{"formula": "SiClF2", "sg": "P-1", "xc": "r2SCAN+rVV10", "volume per atom [Å3/atom]": 19.0}
{"formula": "SrPd2Ge2", "sg": "I4/mmm, tetragonal", "xc": "PBE", "volume per atom [Å3/atom]": 20.5}
{"formula": "Sr3LuAlO6", "sg": "R-3c, rhombohedral", "xc": "r2SCAN", "volume per atom [Å3/atom]": 13.7}
{"formula": "WP", "sg": "P-6m2, hexagonal", "xc": "revTPSS", "volume per atom [Å3/atom]": 14.3, "experiment": "WP (Pnma): volume = 14.39 Å³/atom (diffraction)"}
{"formula": "K2AgP", "sg": "Cmcm, orthorhombic", "xc": "rSCAN", "volume per atom [Å3/atom]": 28.0, "experiment": "volume = 28.14 Å³/atom (diffraction)"}
{"formula": "Sr3Ge2N2", "sg": "P2_1/m, monoclinic", "xc": "PBEsol", "volume per atom [Å3/atom]": 21.7, "experiment": "volume = 22.34 Å³/atom (diffraction)"}
{"formula": "NaNCO", "sg": "R3m", "xc": "PBEsol", "volume per atom [Å3/atom]": 14.3, "experiment": "volume = 13.93 Å³/atom (diffraction)"}
{"formula": "YRhGa2", "sg": "Cmcm, orthorhombic", "xc": "r2SCAN", "volume per atom [Å3/atom]": 18.1}
{"formula": "GaAl2Sb2As", "sg": "Imm2", "xc": "LDA", "volume per atom [Å3/atom]": 26.4}
{"formula": "graphite (C)", "sg": "P63/mmc", "xc": "GFN1-xTB (tight binding)", "volume per atom [Å3/atom]": 8.5, "experiment": "volume = 8.82 Å³/atom (diffraction)"}
{"formula": "Mg4HfAl3B4", "sg": "P3m1, trigonal", "xc": "r2SCAN", "volume per atom [Å3/atom]": 14.7}
{"formula": "GaBPSb", "sg": "P3m1, trigonal", "case": "(0001) plane strained biaxially by +3%", "xc": "PBEsol", "volume per atom [Å3/atom]": 20.0}
{"formula": "Y3Pd4", "sg": "R-3, rhombohedral", "xc": "PET-OMAD-S (machine-learned potential)", "volume per atom [Å3/atom]": 19.9}
{"formula": "TlWSbO6", "sg": "Ima2, orthorhombic", "xc": "r2SCAN", "volume per atom [Å3/atom]": 15.2}
{"formula": "cubic NaMgF3", "xc": "PBEsol", "volume per atom [Å3/atom]": 11.8, "experiment": "NaMgF3 (Pnma): volume = 11.20 Å³/atom (175 K, diffraction)"}
{"formula": "Li2ZnMo2N4", "sg": "R3m, rhombohedral", "xc": "r2SCAN", "volume per atom [Å3/atom]": 9.6}